Calculations on Ti2AlC MAX phase ((10-10) in-plane biaxial strain of +4.5%) with PBEsol+DMFT yield an electronic heat capacity coefficient γ of 3.580 mJ/(mol K²). As measured, unstrained Ti2AlC (MAX phase, P63/mmc) has a Sommerfeld coefficient of 4.6 mJ/(mol K²) (low-temperature heat capacity).
Calculations on amorphous Si62Al27Ca11 oxynitride with 37% N with r2SCAN+rVV10 (remark: a learned potential made the glass) yield a vibrational entropy at 300 K of 1.56 k_B per atom and a zero-point energy of 99.7 meV/atom.
With r2SCAN, we obtain for Rh2Pd3Pt2 [P-1, triclinic] an energy above hull of 40 meV/atom, a cohesive energy of 4.92 eV/atom, a states at Fermi level of 1.13 per eV per atom, an unenhanced Sommerfeld coefficient of 18.69 mJ/(mol K²), a density of 14.66 g/cm³ and a formation energy with spin-orbit coupling of 0.010 eV/atom.
Calculations on TiTaNb2 [P4/mmm, tetragonal] with r2SCAN yield an energy above hull of 55 meV/atom, a cohesive energy of 6.32 eV/atom, a states at Fermi level of 1.41 per eV per atom, an unenhanced Sommerfeld coefficient of 13.24 mJ/(mol K²), a density of 9.60 g/cm³ and a formation energy with spin-orbit coupling of 0.050 eV/atom.
With r2SCAN, we obtain for BaCaPdSi3 [Fmmm, orthorhombic] an energy above hull of 40 meV/atom, a cohesive energy of 4.35 eV/atom, a states at Fermi level of 0.39 per eV per atom, an unenhanced Sommerfeld coefficient of 5.46 mJ/(mol K²) and a density of 4.32 g/cm³.
With r2SCAN, we obtain for Ta3FeB7 [Cmcm, orthorhombic] an energy above hull of 51 meV/atom, a cohesive energy of 7.15 eV/atom, a states at Fermi level of 0.22 per eV per atom, an unenhanced Sommerfeld coefficient of 5.8 mJ/(mol K²), a density of 11.4 g/cm³ and a formation energy with spin-orbit coupling of -0.607 eV/atom.
Calculations on Ba2FeRhO6 [Fm-3m, cubic] with r2SCAN+U yield an energy above hull of 9 meV/atom, a states at Fermi level of 0.29 per eV per atom, an unenhanced Sommerfeld coefficient of 6.7 mJ/(mol K²) and a density of 6.82 g/cm³.
With r2SCAN, we obtain for Sr2AgZn4In3 [P-4m2, tetragonal] an energy above hull of 74 meV/atom, a cohesive energy of 2.27 eV/atom, a states at Fermi level of 0.48 per eV per atom, an unenhanced Sommerfeld coefficient of 11.3 mJ/(mol K²) and a density of 6.33 g/cm³.
Calculations on Zr2Ir5Al [Pbam, orthorhombic] with r2SCAN yield an energy above hull of 0.0 meV/atom, a cohesive energy of 7.26 eV/atom, a states at Fermi level of 0.50 per eV per atom, an unenhanced Sommerfeld coefficient of 9.36 mJ/(mol K²), a density of 15.61 g/cm³ and a formation energy with spin-orbit coupling of -0.912 eV/atom.
With a learned potential, harmonic, on a structure that the potential relaxed and DFT didn't, we obtain for hexagonal gadolinium oxide (Gd2O3) [P-3m1, trigonal] a ratio of the lowest phonon gap's upper edge to its lower (1 if there is no gap) by a learned potential of 1, a zero-point energy by a learned potential of 53.5 meV per atom and a vibrational entropy at 298 K by a learned potential of 120.5 J/(mol K). In the lab, Gd2O3 (Ia-3) shows a standard entropy of 150.6 J/(mol K) (298.15 K, low-temperature calorimetry).
Calculations on amorphous (Ta2O5)0.692(La2O3)0.178(SiO2)0.131 with r2SCAN+rVV10 (remark: a learned potential made the glass) yield a vibrational entropy at 300 K of 2.50 k_B per atom and a zero-point energy of 71.2 meV/atom.
With first-order quasi-harmonic phonons in HSE06 (with r2SCAN's k-mesh correction), we obtain for GaAlSb2 [R3m, rhombohedral] a Reuss bulk modulus at 300 K by HSE06 of 53.6 GPa, a mean linear thermal expansion at 300 K by HSE06 of 5.5 10⁻⁶/K, a mean Grüneisen parameter at 300 K by HSE06 of 0.68, a heat capacity at constant pressure at 300 K by HSE06 of 93.2 J/(mol K), a thermal pressure coefficient at 300 K by HSE06 of 0.89 MPa/K and a volume at 300 K with vibrations by HSE06 of 29.32 Å³ per atom.